Computed values

According to r2SCAN+rVV10, AlGeTe3 in P-31m has a V/N of 30 A^3/atom.
At the r2SCAN+rVV10 shifted to the HSE06 gap level, tetragonal double perovskite Cs2AgAuCl6 shows a long-wavelength limit of the optical refractive index n∞ of 2.74, an ε∞ of 7.49, a zero-frequency electronic birefringence Δn(0) of 1.072, a birefringence at a wavelength of 589 nm of 0.709, a photon energy hν at the 1 per micron onset of direct absorption of 1.13 eV and a calculated energy difference ΔE (absorption onset minus band gap) of 0.10 eV.
At the HSE06 level, an As-on-Ga antisite (As_Ga) in zinc-blende GaAs (remark: shallow levels aren't counted) shows a maximum stable charge of 2 e and a most negative stable charge state of 0 e.
At the r2SCAN+U level, Li2FeSi4O10 in P-1 shows a V/N of 12 A^3/atom.
According to PBEsol+D3(BJ), Zn2Cd2S2SeTe in Aem2, No. 39 has a relative energy E_rel (reference: C2 ordering) of 7.580 meV atom⁻¹.
At the r2SCAN+rVV10 level, C13H19ClO4 in P21, No. 4 shows an electron effective mass m* of 4.50 m_e.
According to r2SCAN+U, TiV2MoO6 in R3, No. 146 has an incompressibility of 203 GPa.
At the G0W0@r2SCAN level, InSb2S4Cl in C2/m, No. 12 (on the r2SCAN+rVV10 structure) shows a calculated minimum vertical gap between the valence and conduction bands of 2.41 eV. Experimentally, it has a band gap of 1.8 eV (UV-vis diffuse reflectance).
At the r2SCAN+rVV10 level, In4Se3S in P63mc shows a stiffness matrix element C11 of 72.9 GPa, a stiffness matrix element C12 of 25.2 GPa, a stiffness matrix element C13 of 12.9 GPa, a stiffness matrix element C33 of 34.0 GPa and a stiffness matrix element C44 of 9.6 GPa.
According to optB86b-vdW, LuMnO3 in P63cm has a rigidity modulus μ of the isotropic aggregate of 74.2 GPa, a Young's modulus of a randomly oriented polycrystal of 194 GPa, a Poisson's ratio of a randomly oriented polycrystal of 0.308, a stiffness matrix element C11 of 226 GPa, a stiffness matrix element C12 of 118 GPa and a stiffness matrix element C13 of 128 GPa.
At the r2SCAN with HSE06 band edges level, Mo on the Zn site (Mo_Zn) in zinc-blende ZnSe in F-43m, No. 216 shows an ε(+/2+) − Ev of 0.90 eV, an Ec − ε(+/2+) of 1.51 eV, an ε(0/+) − Ev of 1.93 eV and an Ec − ε(0/+) of 0.49 eV.
According to r2SCAN+rVV10 with HSE06 band edges, the ZnSnP2(100)/InVO4(011) interface has a valence band offset of the film with respect to the substrate of 2.69 eV and a conduction band offset of the film with respect to the substrate of -0.24 eV.